{"formula": "Zn₄HgSeTe₄", "sg": "Cm", "case": "(001) plane strained biaxially by +0.75%", "xc": "DSH", "calculated smallest direct gap [eV]": 1.627}
{"formula": "Cd₂Hg₂BeS₅", "sg": "Imm2", "xc": "DD-PBE0", "calculated smallest direct gap [eV]": 1.458}
{"formula": "3R-Lu₂CCl₂", "case": "3 GPa", "xc": "HSE06+D3", "calculated smallest direct gap [eV]": 1.840, "hole conductivity effective mass (directional harmonic mean) [m₀]": 0.872}
{"formula": "TlBiF₆", "sg": "R3̄", "case": "(101̄0) plane strained biaxially by +1.2%", "xc": "DFT-HSE06", "calculated smallest direct gap [eV]": 4.308}
{"formula": "Pb2Cd2SSe3", "sg": "Pm", "xc": "DFT-HSE06", "calculated smallest direct gap [eV]": 1.123, "hole conductivity effective mass (directional harmonic mean) [m₀]": 0.480}
{"formula": "LiRbGeF₆", "sg": "P312", "xc": "OFR2", "calculated smallest direct gap [eV]": 6.487}
{"formula": "MgLa2SnO6", "sg": "R-3", "xc": "DFT-HSE06", "calculated smallest direct gap [eV]": 6.105}
{"formula": "AlIn₅N₆", "sg": "Pm", "xc": "DFT-HSE06", "calculated smallest direct gap [eV]": 0.997}
{"formula": "ZnHgCd₂S₄", "sg": "P4̄m2", "xc": "DFT-HSE06", "calculated smallest direct gap [eV]": 1.775}
{"formula": "IrHfLiGe", "sg": "F4̄3m", "xc": "DFT-PBEsol", "calculated smallest direct gap [eV]": 1.606}
{"formula": "AlGa₂N₃", "sg": "I4̄m2", "case": "uniaxial ε_[110] = +1.6%, ε_⊥ = 0", "experiment": "AlGa2N3 (alloy, P63mc): band gap 4.09 eV (film, photoluminescence peak)", "xc": "DFT (LDA)", "calculated smallest direct gap [eV]": 2.429}
{"formula": "BaC2", "sg": "C2/c", "case": "on the lattice of SrC2", "xc": "DFT-r2SCAN", "calculated smallest direct gap [eV]": 1.724}
{"formula": "Zn₂MgPbSe₂Te₂", "sg": "Cm", "case": "lattice parameters set to PbZn₂CdSe₂Te₂ values", "xc": "DFT-r2SCAN", "remark": "doubtful: this method may have relaxed the cell to another structure than the given one", "calculated smallest direct gap [eV]": 1.874}
{"formula": "bismuth orthoniobate", "sg": "C2/c", "experiment": "BiNbO4 (P-1): band gap 3.36 eV (powder, diffuse reflectance)", "xc": "DFT-HSE06", "calculated smallest direct gap [eV]": 3.819}
{"formula": "Cs2AsCl5", "sg": "I4mm", "xc": "TASK", "calculated smallest direct gap [eV]": 4.347}
{"formula": "ScSbSeTe₂", "sg": "C2/m", "xc": "M05-2X", "calculated smallest direct gap [eV]": 3.683}
{"formula": "orthorhombic caesium lead bromide", "case": "uniaxial ε_[100] = +2.4%, ε_⊥ = 0", "xc": "r²SCANh+SOC", "calculated smallest direct gap [eV]": 3.417}
{"formula": "Mg₄Pb₆Se₄TeS₅", "sg": "Pm", "xc": "DFT-r2SCAN", "calculated smallest direct gap [eV]": 0.851}
{"formula": "Pb2Bi2S5", "case": "sheet", "xc": "DFT-HSE06", "calculated smallest direct gap [eV]": 1.440}
{"formula": "ZrGeO4", "sg": "I41/a", "case": "+3% biaxial strain in the (001) plane", "xc": "DD-r²SCANH", "calculated smallest direct gap [eV]": 6.249}
{"formula": "gallium mononitride", "case": "+2.25% shear deformation between [11̄00] and [112̄0]", "experiment": "unstrained GaN (wurtzite, P63mc): band gap 3.4 eV (at Γ)", "xc": "DFT (LDA)", "calculated smallest direct gap [eV]": 2.125}
{"formula": "Ga₂B₄As₃Sb₃", "sg": "P3m1", "xc": "DFT-PBEsol", "calculated smallest direct gap [eV]": 0.162}
{"formula": "RbTaO3", "sg": "Pm-3m", "xc": "DFT-HSE06", "calculated smallest direct gap [eV]": 3.880}
{"formula": "Au₂Ca₂SeTeF₂", "sg": "P4mm", "xc": "HISS", "calculated smallest direct gap [eV]": 1.443, "hole conductivity effective mass (directional harmonic mean) [m₀]": 0.734}
{"formula": "magnesium carbodiimide", "sg": "P6₃/mmc", "case": "+1.5% shear deformation between [11̄00] and [112̄0]", "xc": "DFT-HSE06", "calculated smallest direct gap [eV]": 5.316}
{"formula": "Cd₄OS₃", "sg": "Pmn2₁", "case": "under uniaxial strain of -3% in the [100] direction", "xc": "DFT-PBEsol", "calculated smallest direct gap [eV]": 0.522}
{"formula": "ReSTe", "sg": "P-1", "case": "sheet, 3 layers", "xc": "revTPSS", "calculated smallest direct gap [eV]": 0.969}
{"formula": "stannite AZTS", "xc": "LDA (VWN)", "remark": "doubtful: the gap is so narrow that the bands may be crossed or inverted", "calculated smallest direct gap [eV]": 0.103}
{"formula": "ordered YAs₀.₅Sb₀.₅(112̄0) surface", "sg": "P6₃/mmc", "case": "film thickness 8.3 Å", "xc": "HSEsol", "calculated smallest direct gap [eV]": 0.793}
{"formula": "CuCsSe", "sg": "P6₃/mmc", "case": "lattice parameters set to TlCuSe values", "xc": "r²SCANh", "calculated smallest direct gap [eV]": 2.129}
{"formula": "ordered CsBr₀.₇₅I₀.₂₅", "sg": "Cmmm", "case": "lattice parameters set to Fr₄Br₃I values", "xc": "r²SCAN+SOC", "calculated smallest direct gap [eV]": 4.194}
{"formula": "orthorhombic barium silicide", "sg": "Pnma", "experiment": "BaSi2 (Pnma): smallest direct gap 1.39 eV (film, 500 nm, 295 K, direct absorption edge from photocurrent spectrum)", "xc": "r²SCANh", "calculated smallest direct gap [eV]": 1.590}